Formula & Symmetry & Case & Method & Remark & Result & experimental value \\
\hline
tetragonal AgCd2GaS4 & I-42m & Cd-site vacancy (V(Cd)) & r2SCAN with HSE06 band edges & further charges may be stable & charge-state transition level (2+/0) referenced to the VBM 0.38 eV; charge-state transition level (2+/0) under the CBM 1.72 eV; charge-state transition level (0/−) referenced to the VBM 0.41 eV; charge-state transition level (0/−) under the CBM 1.69 eV; charge-state transition level (−/2−) referenced to the VBM 1.01 eV; charge-state transition level (−/2−) under the CBM 1.09 eV & - \\
CsAgCl4 & C2/c & - & r2SCAN+rVV10 & - & mh* (∥ b) 3.3 m0; hole effective mass at 19° from the c axis 8.0 m0; mh* (19° from a*) 15 m0 & - \\
monoclinic LaBeThN3 & P2_1/m & - & r2SCAN & - & E above hull 47 meV atom⁻¹; cohesive energy (E_coh) 6.19 eV per atom; mass density 7.69 g/cc; E_form (SOC) -1.520 eV per atom & - \\
Rb3K3OTe2 & Fmm2 & - & MS0 & - & V/N 36.7 A^3/atom & - \\
Lu1.5Sc0.5Si2O7 & C2/m & random solid solution & r2SCAN & - & mean nearest-neighbor Lu–O bond distance 2.22 Å; mean nearest-neighbor Sc–O bond distance 2.14 Å & - \\
tetragonal K2Na(NH2)3 & P4_2/m & - & r2SCAN & - & conduction-band density-of-states effective mass 0.49 m0; effective density of states for electrons at T = 300 K 8.5e+18 cm^-3; energy separation to the next conduction band 1.00 eV; effective mass (holes) 15 m0; mdh* 12 m0; valence-band effective DOS at 300 K 1e+21 cm^-3 & - \\
monoclinic NaBaNbS4 & P2_1/c & - & r2SCAN+rVV10 & - & EFG Vzz (Na) 0.64 ×10²¹ V/m²; (Vxx − Vyy)/Vzz at the Na site 0.29; absolute value of the nuclear quadrupole coupling constant of sodium 1.62 MHz; frequency of the uppermost Na NQR line 0.821 MHz; EFG Vzz (Ba) -5.55 ×10²¹ V/m²; (Vxx − Vyy)/Vzz at the Ba site 0.63 & - \\
In2GaSe2S & P3m1 & neutral In-on-Ga antisite (site 1 of 2), 36-atom cell & r2SCAN & - & theoretical widest gap in the density of states around EF 1.024 eV; theoretical energy gap between occupied and unoccupied states 1.024 eV & - \\
Pt2B & P63/mmc & (10-11) surface, ending in B over Pt & r2SCAN & - & change in distance of the outermost B atoms from the slab midplane on relaxation -0.26 Å & - \\
monoclinic Y4Co2Ga5 & P2/m & - & r2SCAN & - & bulk modulus K 74 GPa & - \\
4H-SiC & - & complex of a Sc substitutional on Si and a Mg substitutional on Si (Sc(Si)–Mg(Si)) & HSE06 & - & association energy for Mg(Si)^• + Sc(Si)^× -> (Mg(Si)–Sc(Si))^• (positive if bound) 0.03 eV; association energy for Mg(Si)^× + Sc(Si)^× -> (Mg(Si)–Sc(Si))^× (positive if bound) 0.21 eV; association energy for Mg(Si)^× + Sc(Si)′ -> (Mg(Si)–Sc(Si))′ (positive if bound) 0.09 eV; association energy for Mg(Si)′ + Sc(Si)′ -> (Mg(Si)–Sc(Si))′′ (positive if bound) -0.26 eV; association energy for Mg(Si)′′ + Sc(Si)′ -> (Mg(Si)–Sc(Si))′′′ (positive if bound) -0.91 eV & - \\
orthorhombic FeP4 & C222_1 & - & LDA & - & frequency of the lowest Γ-point optical mode (negative values denote imaginary frequencies) 181.6 cm-1 & - \\
orthorhombic La2IrIn & Cmcm & - & r2SCAN & - & bandgap calculated with spin–orbit coupling (SOC) 0.00 eV & - \\
monoclinic Na3OsO4(OH)2 & P2_1/m & - & r2SCAN & - & CBM effective mass 12.00 m0 & - \\
tetragonal CaCuO2 & P4/mmm & u: 14.0, double counting: fixed, bands: pbesol, kelvin: 600 & PBEsol+DMFT at 600 K with U = 14 eV and a fixed double counting & - & magnetic-ion character at the poorer band edge in DMFT, set to 0 if gapless or if a wide band determines the gap 0.00 % & - \\
Au2SbTe & Amm2 & - & PBEsol & - & frequency of the lowest Γ-point optical mode (negative values denote imaginary frequencies) 61.62 cm-1 & - \\
Sn5Te7 & P-3m1 & - & r2SCAN+rVV10 & - & volume-normalized absorption cross section of a small nanosphere in water (400–700 nm) 9.6 μm²/μm³; volume-normalized absorption cross section of a small nanosphere in water (700–1350 nm) 7.0 μm²/μm³ & - \\
BaAl2As2 & P21/c & - & r2SCAN with spin–orbit coupling & The undoped crystal's own electrons and holes change the coefficient by 10 μV/K or more up to 10¹⁸ per cm³ at 900 K, and the second set's often at heavier doping and lower temperature too. Those values hang on the gap, and on giving electrons and holes the same relaxation time. r2SCAN usually makes a gap too narrow. HSE06 gives these bands a gap of 1.51 eV & intrinsic Seebeck coefficient at 600 K -236 μV K⁻¹; intrinsic Seebeck coefficient at 900 K -171 μV K⁻¹ & - \\
monoclinic Ag2Mo2O5(SeO3)2 & C2/c & - & r2SCAN shifted to the HSE06 gap & - & static refractive index n(0) 2.19; high-frequency dielectric constant 4.81; RI at 589 nm 2.29; long-wavelength refractive-index anisotropy 0.174; double refraction for 589 nm light 0.193; νd 14 & - \\
trigonal Te & - & - & PET-MAD-S 1.6 (machine-learned potential) & doubtful: it relaxed to a cell whose proportions differ from the given one's by over 8%; without LO-TO splitting & maximum zone-center phonon frequency (no LO-TO splitting) 138 cm-1 & highest zone-centre phonon = 141.2 cm⁻¹ (powder, Raman) \\
orthorhombic Ta3SiN & Cmcm & - & r2SCAN & - & N(EF) including spin-orbit coupling 0.33 per eV per atom; E_coh (SOC) 7.24 eV per atom & - \\
TiTaCrRu & P4mm & - & r2SCAN & - & formation enthalpy -0.34 eV per atom & - \\
hexagonal La2O2(CN2) & P6_3/mmc & - & r2SCAN & - & high-frequency dielectric constant 3.95; ionic contribution to the dielectric constant 9.19; optical index n 1.99; birefringence Δn 0.287; sub-bandgap reflectance 0.109; high-frequency polarizability α∞ 13.8 Å³ per formula unit & - \\
Ba2AgIn & P4/mmm & - & r2SCAN & - & reflectance trough wavelength 550 nm; R_min at the reflectivity dip 41 % & - \\